First-principles data

[r2SCAN meta-GGA] tetragonal SrZrO3 (I4/mcm): electron mass m* in the basal (ab) plane = 0.89 mₑ, effective electron mass in the c direction = 0.50 mₑ
[r2SCAN meta-GGA] ZnB4S7 (C2): calculated lowest direct bandgap = 2.93 eV
[HSE06 hybrid DFT] C14H13N5O2S (P-1): calculated lowest direct bandgap = 2.31 eV, calculated band-gap energy (incl. SOC) = 2.28 eV
[r²SCAN+U] LiNbO3-type FeScO3: volumetric mass density = 4.54 g/cm3, energy above the convex hull of competing phases = 31 meV/atom
[r2SCAN meta-GGA] TiPdPtAu (I-4m2): density of states at the Fermi level with spin-orbit coupling = 0.37 per eV per atom
[r2SCAN meta-GGA] (20-1) Mg2ZrO4 surface (C2/m), terminated by O over Mg, from the bulk band edges: surface ionization potential (IP) = 5.92 eV
[HSE06 + SOC] BaBi2Se4 (Cmcm): Seebeck coefficient S (undoped, DOS scattering, 300 K) = -613 μV/K, Seebeck coefficient S (undoped, DOS scattering, 600 K) = -318 μV/K, Seebeck coefficient S (undoped, DOS scattering, 900 K) = -209 μV/K
[r²SCAN+U+rVV10] CoSb2O3I2 (P-1): cell volume per atom = 23.4 A^3/atom
[r²SCAN+SOC] MnP-type PdGe (Pnma): cell volume per atom = 16.1 A^3/atom; vs experimental value: volume = 15.75 Å³/atom (diffraction)
[r2SCAN meta-GGA] D03-ordered CrFe3: colour parameter L* = 80, a* value = 2, b* value = 2, C* = 3
[r²SCAN + SOC] Ca2TeO5 (C2/c), p-type carriers: 600 K Seebeck coefficient when doped to 1e+18 carriers per cubic centimeter = 704 μV/K, 600 K Seebeck coefficient when doped to 1e+19 carriers per cubic centimeter = 506 μV/K, 600 K Seebeck coefficient when doped to 1e+20 carriers per cubic centimeter = 311 μV/K, 600 K Seebeck coefficient when doped to 1e+21 carriers per cubic centimeter = 138 μV/K
[HSE06 hybrid DFT] BaY2MgO5 (Immm): ε_inf = 3.80, n = 1.95, linear birefringence = 0.023, normal-incidence reflectance below the band gap = 0.104, clamped-ion polarisability = 14.3 Å³ per formula unit